First-principles data

Q: What does PBEsol give for the Ga_Al defect (5-fold site) in orthorhombic LaPdAgAl2 (Cmme) (1 out of 12)?
A: The mean density of states in a window of roughly ±0.4 eV centred on EF is 0.671 states/eV per atom.

Q: What does r²SCAN give for SrCrO4 (I41/amd)?
A: The bulk elastic modulus is 67 GPa.

Task: estimate the r2SCAN+rVV10 result for a film of YVO4(100) (I4_1/amd) on TbVO4(100) (I4_1/amd).
Answer: work of separation (WoS) 1.60 J m⁻², shortest distance across the interface 2.29 angstrom and dipole potential step across the interface -0.00201 eV

Q: What does r²SCAN give for monoclinic Pd5Sn (C2/m)?
A: The bulk elastic modulus is 174 GPa.

Task: estimate the HSE06 result for monoclinic V3O5F3 (Cc).
Answer: largest sphere-integrated V moment magnitude 0.75 μ_B and largest sphere-integrated O moment magnitude 0.11 μ_B

Task: estimate the PBEsol+DMFT result for the (11-20) hexagonal CoNiCu2 surface (P-6m2) (d_slab = 3.7 Å).
Answer: largest persistent d-electron local moment in the paramagnet 1.752 μ_B and largest equal-time local magnetic moment of any d shell 1.901 μ_B

Task: estimate the HSE06 result for tetragonal Sc2TiGa (P4/mmm).
Answer: formation energy from the elements -0.28 eV/atom

Q: What does G₀W₀@r2SCAN give for monoclinic ZnC4N2H14Cl4 (P2_1/c)?
A: The calculated QP gap at the G0W0 level is 6.80 eV.

Task: estimate the r²SCAN result for BaInSi (P63/mmc).
Answer: V/N 30.6 Å³/atom

Task: estimate the r²SCAN result for orthorhombic EuNbO3 (Imma).
Answer: theoretical density 7.51 g/cc

In the lab, WCo3 (P63/mmc) shows a volume of 11.69 Å³/atom (diffraction).
Task: estimate the r²SCAN result for D019 WCo3 (P63/mmc).
Answer: V/N 11.5 Å³/atom

Q: What does r²SCAN give for orthorhombic UBN (Cmcm)?
A: The formation energy from the elements is -1.22 eV/atom.

Task: estimate the r²SCAN result for orthorhombic NbIrPd (Cmcm).
Answer: density of states at the Fermi energy including spin-orbit interaction 0.38 per eV per atom

Task: estimate the r2SCAN with HSE06 band edges result for the As_Ga defect in cubic Ga4As3P (P-43m) (remark: further charges may be stable).
Answer: (+1/+2) defect level above the top of the valence band 0.43 eV, (+1/+2) defect level below the bottom of the conduction band 1.24 eV, (0/+1) defect level above the top of the valence band 0.82 eV and (0/+1) defect level below the bottom of the conduction band 0.85 eV

Q: What does r²SCAN give for tetragonal La2Rh4AlGe3 (P-4m2)?
A: The electron occupation of the 5d subshell per lanthanum atom is 2.1, the occupied La 5d band center relative to the Fermi level is -2.67 eV, the electron occupation of the 4f subshell per lanthanum atom is 0.2, the occupied La 4f band center relative to the Fermi level is -1.92 eV, the electron occupation of the 4d subshell per rhodium atom is 8.4 and the occupied Rh 4d band center relative to the Fermi level is -2.78 eV.

Task: estimate the r²SCAN result for orthorhombic Ni14CuSn (Amm2).
Answer: Fermi-level DOS projected onto Ni 3d orbitals (per eV per Ni atom) 1.16, Fermi-level DOS projected onto Cu 3d orbitals (per eV per Cu atom) 0.14, Fermi-level DOS projected onto Sn 5s orbitals (per eV per Sn atom) 0.064 and Fermi-level DOS projected onto Sn 5p orbitals (per eV per Sn atom) 0.21

Q: What does PBEsol give for rhombohedral BeHg2ZnTe4 (R3m)?
A: The V/N is 29.6 Å³/atom.

Task: estimate the r²SCAN result for the Rh/Ga2AsP(110) interface.
Answer: interfacial energy -0.90 J m⁻²

Q: What does r2SCAN+rVV10 give for monoclinic K2Ho2PaSe6 (C2/m)?
A: The μ_Pa (excl. 4f moments) is 0.96 μ_B.

Task: estimate the r²SCAN result for orthorhombic Ba2PtSi (Amm2).
Answer: density of states at the Fermi energy including spin-orbit interaction 0.48 per eV per atom

Task: estimate the r²SCAN result for orthorhombic SrPbGeSe4 (Ama2) ([100], [010] shear strain component = +1.2%).
Answer: mean nearest-neighbour distance 2.547 angstrom, minimum first-shell distance around Se 2.364 angstrom and first-shell Se bond distance (max.) 2.377 angstrom

Task: estimate the r2SCAN+D4 result for tetragonal Al5P2AsN2 (I-4m2) (remark: without LO-TO splitting).
Answer: highest Γ-point phonon frequency 606 cm⁻¹

Task: estimate the r²SCAN result for trigonal Ca2MgAu6 (P-3m1).
Answer: bulk elastic modulus 84 GPa

Task: estimate the PBEsol result for a (10-10) film of YZn2Ga (about 7 Å thick (on the ordered crystal's own axes), with Gd for the outermost Y).
Answer: mean nearest-neighbour distance 2.684 angstrom, out-of-plane distance between the outermost atoms 6.123 angstrom and distance from a substituent to the closest unsubstituted atom of the slab 2.850 angstrom

Q: What does r2SCAN+rVV10 with HSE06 band edges give for the C_As defect in monoclinic GeSi2As3 (C2/m) (most favourable growth environment for this defect, position 4i, (x, y, z) = (0.33, 0, 0.33))?
A: The energy of defect formation with the Fermi level at the gap centre is 2.00 eV.

Q: What does r²SCAN give for orthorhombic TiSn3O8 (Cmmm) (temperature: 300)?
A: The lattice thermal conductivity κL in the c direction at 300 K from the phonon BTE with the r2SCAN functional is 26.94 W m-1 K-1.

Task: estimate the r²SCAN result for orthorhombic Ca2InSn3 (Cmmm).
Answer: bulk elastic modulus 44 GPa

Q: What does r²SCAN give for orthorhombic YSc2Mg2 (Cmcm)?
A: The ρλ along the worst axis is 43.3 ×10⁻¹⁶ Ω m² and the spin polarization P of the electric current is 0.0 %.

Q: What does r²SCAN give for Hf10NiSnSb4 (I422)?
A: The ε1 at 633 nm is -2.0 and the imaginary part of the dielectric function at 633 nm is 16.

Q: What does r²SCAN give for tetragonal Pt3GaSb (P4/nmm)?
A: The net spin moment is 0.00 μ_B/atom.

Task: estimate the r²SCAN result for rhombohedral LaCoH6 (R-3m) (-1.5% (0001) biaxial strain, out-of-plane dimension fixed).
Answer: calculated band-gap energy 2.14 eV

Task: estimate the HSE06 result for the C_i defect in amorphous O0.5714In0.1429Ga0.1429Zn0.1429 (mean value for the sites sampled) (remark: this method failed its lab check; a learned potential made the glass; only 3 of 6 sites gave a value; often metastable).
Answer: (−2/−1) defect level above the top of the valence band 3.43 eV, (−2/−1) defect level below the bottom of the conduction band -0.73 eV, (−3/−2) defect level above the top of the valence band 3.83 eV and (−3/−2) defect level below the bottom of the conduction band -1.07 eV